According to r2SCAN meta-GGA, In2ZnBa3 [No. 65] has a mean atoms-in-molecules (AIM) charge on Ba of 1.09 e, a mean atoms-in-molecules (AIM) charge on Zn of -1.02 e and a mean atoms-in-molecules (AIM) charge on In of -1.12 e. According to r2SCAN meta-GGA, ScCa2S3 [No. 164] has a nearest-neighbour bond length d(Sc–S) of 2.67 Å and a nearest-neighbour bond length d(Ca–S) of 2.79 Å. According to r2SCAN meta-GGA, Sc5SiSe4 [I4/m] has a (ρλ)_max (worst transport axis) of 18.7 ×10⁻¹⁶ Ω m². According to HSE06 hybrid DFT, ZnTiLa2As2O2 [No. 115] (+1.5% uniaxial deformation along [100], cell otherwise fixed) has a calculated E_gap of 0.0 eV. According to r2SCAN meta-GGA, PtRhNi2 [No. 123] has a CIELAB lightness of 88, a CIELAB red-green coordinate a* of 0.00, a CIELAB yellow-blue coordinate b* of 3 and a C* of 3. According to r2SCAN meta-GGA, CrMoWV [No. 216] has a 3d-projected electron count per Cr site in the occupied bands of 5.1 and a DOS-weighted average of E − EF over occupied Cr 3d states of -1.75 eV. At the r2SCAN meta-GGA level, CsSbO5H4 [No. 2] shows a ΔEf of -1.4 eV/atom. According to r2SCAN meta-GGA, ZrPtP [P-6m2] has a D(EF) with spin-orbit interaction of 0.57 per eV per atom and a cohesion energy calculated with SO coupling of 5.92 eV/atom. At the G0W0 with spin-orbit coupling level, RbSbTeO6 [No. 149] shows a calculated E_gap of 5.7 eV. At the r2SCAN meta-GGA level, Ti2PTe [No. 160] shows an elastic constant C11 of 190 GPa, an elastic constant C12 of 52.5 GPa, an elastic constant C13 of 73.2 GPa, an elastic constant C33 of 195 GPa, an elastic constant C44 of 72.9 GPa and an elastic constant C14 of -14.3 GPa. According to r2SCAN meta-GGA, AlAgPdSc [No. 216] has a wavelength at the reflectance minimum of 420 nm and a reflectance at the local minimum of the reflection spectrum of 30 %. At the rev-vdW-DF2 level, ordered In0.2Al0.8P [No. 160] shows a mh* (harmonic average over directions) of 0.362 m0. At the CHGNet 0.3.0 (machine-learned potential) level, Sn3Gd [No. 123] (uniaxially strained by -1.5% along [110]) shows a strain energy of -0.124 meV per atom and a uniaxial stress (tension positive) of 0.017 GPa. At the r2SCAN+rVV10 level, GaZnY3CaSe8 (010) [No. 31] shows a γ_surf of 0.6 J/m2. At the HSE06 hybrid DFT level, a (100) thin film of Sn4CaSe6 (thickness ≈ 9 Å, indices referred to the ordered cell) shows a calculated E_gap of 0.0 eV. According to r2SCAN meta-GGA, ZnMg6CuO8 (100) [No. 123] (Mg4O4-terminated, with CuMg2ZnO4 beneath) has a work function of 3.6 eV. According to r2SCAN meta-GGA, L12 CrPd3 [Pm-3m] (remark: not the ground state) has a density of states within about 0.2 eV of the Fermi energy of 1.368 states/eV per atom, an average band velocity magnitude at EF of 2.725 10⁵ m/s, a spin polarisation of the electronic states near the Fermi level of 50.98 % and a largest local magnetic moment (spin contribution) of 3.445 Bohr magnetons. According to HSE06+MBD-FI (on r2SCAN+rVV10's structures), SbSiTe3 [R-3] (scheme: MBD-FI, parts: layers) has an exfoliation energy at the HSE06+MBD-FI level of 13.8 meV Å⁻². At the r2SCAN+rVV10 with HSE06 band edges level, interstitial Cd in MgCdTe2 [R3m] (remark: further charges may be stable) shows a number of unpaired spins in charge state +2 of 0.00, a number of unpaired spins in charge state +1 of 1 and a number of unpaired spins in charge state 0 of 0.00. At the HSE06 hybrid DFT level, Ge3TeSe2 [No. 156] shows a high-frequency dielectric constant ε∞ of 25.5, a refractive index of 5.05, an optical anisotropy Δn of 0.425, a normal-incidence reflectivity from ε∞ of 0.448 and an electronic polarizability of 30.9 Å³ per formula unit. According to HSE06 hybrid DFT, an As vacancy in ordered AlSb0.125As0.875 [No. 216] (24g site at (0.5, 0.25, 0.25)) (remark: further charges may be stable) has a (+/-) CTL above the VBM of 1.10 eV and a (+/-) CTL below the CBM of 0.59 eV. According to r2SCAN shifted to the HSE06 gap, VPaCd2O6 [No. 146] has a long-wavelength limit of the optical refractive index n∞ of 2.14, a high-frequency dielectric constant ε∞ of 4.60, a real part of the complex refractive index at 589 nm of 2.23, a Δn(λ → ∞) of 0.035, a birefringence value (Δn) at λ = 589 nm of 0.037 and an E_onset (direct absorption, α = 1/μm) of 2.70 eV. At the r2SCAN+rVV10 with HSE06 band edges level, Re on W's site in W2SeS3 [Pm] (site 1b at 0.49 0.5 1.0) shows a (+/0) CTL above the VBM of 1.00 eV and a (+/0) CTL below the CBM of 0.53 eV. According to DFT (PBEsol), Cu3Rh2 [No. 166] (under biaxial strain of +1.5% in the (0001) plane) has an atomic volume of 13 Å³ per atom. According to r2SCAN meta-GGA, Fe2Ho2Ge2N [No. 12] has a volumetric mass density of 8.85 g/cm³, an energy above the convex hull of competing phases of 75 meV per atom and a density of states at the Fermi level of 0.33 per eV per atom. According to r2SCAN+rVV10, Ag2MgSnTe4 [I-4] has a maximum phonon frequency of 261 cm-1, a maximum longitudinal phonon frequency at the Gamma point of 261 cm-1, an average phonon wavenumber of 115 cm-1, a Debye temperature ΘD based on the mean phonon frequency ⟨ω⟩ of 222 K, a max. phononic bandgap width of 53 cm-1 and a ZPVE of 21.5 meV per atom. According to r2SCAN meta-GGA, a complex of a Ge dopant on an Al site and a B dopant on an Al site in wurtzite aluminium nitride has a binding energy for B_Al[0] + Ge_Al[+] → (B_Al-Ge_Al)[+] (positive means attraction) of 0.09 eV and a binding energy for B_Al[0] + Ge_Al[-] → (B_Al-Ge_Al)[-] (positive means attraction) of 0.67 eV. According to r2SCAN meta-GGA, HfSb [No. 194] has a bare intraband plasma frequency ħω_p of 3.54 eV, a lowest unscreened intraband plasma energy over electric-field directions of 2.62 eV, a lowest plasmon frequency of 17.41 eV, a solar-weighted absorptance of an optically thick sample of 52 %, a daylight transmittance of a 10 nm film of 33 % and a width of the hyperbolic region of 0.00 eV. At the HSE06 hybrid DFT level, defect chalcopyrite cadmium indium telluride shows a calculated Eg (direct) of 1.67 eV, a calculated SOC-corrected band gap of 1.36 eV and a calculated direct band gap with SOC of 1.36 eV. As measured, it has a smallest direct gap of 1.25 eV (293 K, unpolarized, optical absorption) and a band gap of 1.27 eV (optical absorption). At the r2SCAN+rVV10 level, BiSnLa4Se2 [No. 10] shows a 5d-projected electron count per La site in the occupied bands of 2.0, a DOS-weighted average of E − EF over occupied La 5d states of -2.57 eV, a 4f-projected electron count per La site in the occupied bands of 0.2, a DOS-weighted average of E − EF over occupied La 4f states of -1.86 eV, a 5s-projected electron count per Sn site in the occupied bands of 1.3 and a DOS-weighted average of E − EF over occupied Sn 5s states of -6.79 eV. At the r2SCAN with spin–orbit coupling level, PbLiRbO2 [No. 12] shows a spin-orbit-induced spin splitting in the valence band of 0.00 meV, a valence-band spin-splitting strength αv of 0.00 eV Å, a conduction-band spin splitting of 0.00 meV and a CB spin-splitting coefficient α of 0.00 eV Å. According to r2SCAN meta-GGA, HfSc3Pd2Au6 [I4mm] has a volumetric mass density of 13.18 g/cm³, an average nearest-neighbor distance ⟨dNN⟩ of 2.843 Å, an a-axis lattice constant of 4.968 Å, a cell parameter along the c axis of 17.43 Å, a Sc–neighbour distance averaged over the 10 closest atoms of 2.878 Å and a Hf–neighbour distance averaged over the 10 closest atoms of 2.877 Å.